DFT results

CsGaSe3 (P2_1/c), phosphorus-on-selenium substitution, Wyckoff position 4e (0.05, 0.68, 0.86), at the chemical potential limit most favorable to the defect by r2SCAN+rVV10 with HSE06 band edges -> charge-state +1 formation energy (EF at the VB maximum) 1.08 eV, charge-state 0 formation energy (EF at the VB maximum) 1.82 eV, charge-state -1 formation energy (EF at the VB maximum) 2.66 eV
C5H6N2S (C2/c) by r2SCAN+rVV10 -> second-order elastic constant C11 30.8 GPa, second-order elastic constant C12 9.5 GPa, second-order elastic constant C13 8.3 GPa, second-order elastic constant C22 16.7 GPa, second-order elastic constant C23 5.6 GPa, second-order elastic constant C33 37.3 GPa
La2CeN3 (C2/c) by DFT (r2SCAN) -> ωp 1.78 eV, square root of the mean-square Fermi velocity 1.94 ×10⁵ m/s, interconnect figure of merit ρλ 39.3 ×10⁻¹⁶ Ω m², minimum plasma energy ħω_p 1.45 eV, highest plasma frequency ωp in any direction 2.14 eV, product of resistivity and electron mean free path along the most favourable axis 26.0 ×10⁻¹⁶ Ω m²
Sn(BF4)2 (C2/m), holes by HSE06 with spin–orbit coupling -> peak thermoelectric power factor per relaxation time at room temperature 14 ×10¹⁰ W/(m K² s), peak thermoelectric power factor per relaxation time at 600 K 25 ×10¹⁰ W/(m K² s), peak thermoelectric power factor per relaxation time at 900 K 33 ×10¹⁰ W/(m K² s)
AgHgBr3 (Cmc21) by r2SCAN+rVV10 shifted to the HSE06 gap -> theoretical absorption onset energy minus bandgap 0.59 eV, photon energy at which the direct absorption coefficient reaches 10 μm⁻¹ 3.45 eV, direct-transition absorption coefficient α(589 nm) 0.064 per μm, maximum theoretical PV efficiency for a 0.5-micrometer-thick absorber (direct absorption only) 10.0 %
Zr5Fe2Bi (I4/mcm) by DFT (r2SCAN) -> occupation n_6p per Bi atom 3.7, Bi 6p-band center vs. EF (occupied states) -3.49 eV
Ca2Zn7F18 (P-1) by DFT (r2SCAN) -> second-order elastic constant C24 -6.8 GPa, second-order elastic constant C25 6.3 GPa, second-order elastic constant C26 -8.1 GPa, second-order elastic constant C34 2.1 GPa, second-order elastic constant C35 -1.8 GPa, second-order elastic constant C36 -6.2 GPa
Sr2PtH4 (I4/mmm) by vdW-DF-cx -> directionally averaged hole effective mass (harmonic mean) 0.554 m₀
ordered Sc0.25Ga0.75N (Cm), vacant nitrogen site, at (0.06, 0, 0.71), Wyckoff 2a by hybrid DFT (HSE06) (remark: further charges may be stable) -> transition level ε(+3/+2) measured from the VBM 0.69 eV, transition level ε(+3/+2) measured down from the CBM 2.70 eV, transition level ε(+2/+1) measured from the VBM 0.93 eV, transition level ε(+2/+1) measured down from the CBM 2.46 eV, transition level ε(+1/0) measured from the VBM 2.83 eV, transition level ε(+1/0) measured down from the CBM 0.56 eV
Au3VTe4 (P-43m) by hybrid DFT (HSE06) -> theoretical energy gap 0.91 eV
SrZr3N4 (P6_3/mmc) by DFT (r2SCAN) -> luminous transmittance T_lum for a 10 nm thin film 86 %, spectral width of the hyperbolic regime 0.22 eV, absorptive part ε2 of the interband dielectric function averaged from 800 to 2500 nm 15
RuPSe (P2_1/c), vacant ruthenium site, at the chemical potential limit most favorable to the defect by r2SCAN with HSE06 band edges (remark: further charges may be stable) -> charge-state +4 formation energy (EF at the VB maximum) 2.49 eV, charge-state +3 formation energy (EF at the VB maximum) 2.37 eV, charge-state +1 formation energy (EF at the VB maximum) 2.11 eV, charge-state 0 formation energy (EF at the VB maximum) 2.51 eV, charge-state -1 formation energy (EF at the VB maximum) 3.13 eV, charge-state -2 formation energy (EF at the VB maximum) 3.85 eV
Sn2O3 (R-3) by r2SCAN+rVV10 and r2SCAN -> Fröhlich polaron constant α of conduction electrons 1.87, polaron binding energy E_pol (electron) 123 meV, polaronic electron mass 1.5 m₀, hole Fröhlich coupling constant 1.48, hole polaron binding energy 98 meV, effective mass of the hole polaron 0.89 m₀
NiPdZn2As2 (P-4m2) by HSE12s -> bulk modulus B 116 GPa
LiVO3 (P2_1/c) by r2SCAN+U -> E_f -2.41 eV per atom
Ta4Pd3Te16 (C2/m) by hybrid DFT (HSE06) -> theoretical E_gap with SO coupling 0.00 eV; vs measured: band gap = 0 eV (a metal, no gap)
La2Ni2Zn (Cmmm) by DFT (r2SCAN) -> ε2 at 0.5 eV excluding the intraband (Drude) term 81, ε2 at 0.75 eV excluding the intraband (Drude) term 49, ε2 at 1 eV excluding the intraband (Drude) term 38, ε2 at 1.25 eV excluding the intraband (Drude) term 32, ε2 at 1.5 eV excluding the intraband (Drude) term 26, ε2 at 2 eV excluding the intraband (Drude) term 21
Cu11P3 (Amm2) by DFT (r2SCAN) -> cell volume per atom 11.8 Å3/atom
La2MgS4 (Pnma), evaluated at temperature T = 300 K by r2SCAN+rVV10 -> grain-interior phonon thermal conductivity parallel to a at 100 nm grain size 1.1 W/(m·K), grain-interior phonon thermal conductivity parallel to b at 100 nm grain size 2.1 W/(m·K), κL along c in a single 100 nm grain 1.6 W/(m·K)
La2C2F (C2/c) by r2SCAN+rVV10 -> theoretical density 5.64 g/cm³, formation energy with respect to competing phases 14 meV/atom, cohesion energy 6.41 eV per atom, density of states at the Fermi energy 0.24 per eV per atom
chromium dioxide (100) [P4_2/mnm] on dysprosium oxide (110) [Ia-3] by r2SCAN+rVV10 -> minimum distance across the interface d_min 1.77 Å, potential step due to the interface dipole 2.54 eV
CaPd2Ga3 (P6/mmm) by DFT (r2SCAN) -> worst-axis ρ0λ 11.6 ×10⁻¹⁶ Ω m²
ordered BeSe0.5S0.5 (I-42d), fluorine-on-selenium substitution by DD-RSH-CAM -> transition level ε(+1/0) measured from the VBM 3.44 eV, transition level ε(+1/0) measured down from the CBM 0.78 eV, transition level ε(0/−1) measured from the VBM 3.57 eV, transition level ε(0/−1) measured down from the CBM 0.65 eV
V5PtC2 (Immm) by hybrid DFT (HSE06) -> average DOS within approximately ±0.4 eV of the Fermi level 0.550 states/eV per atom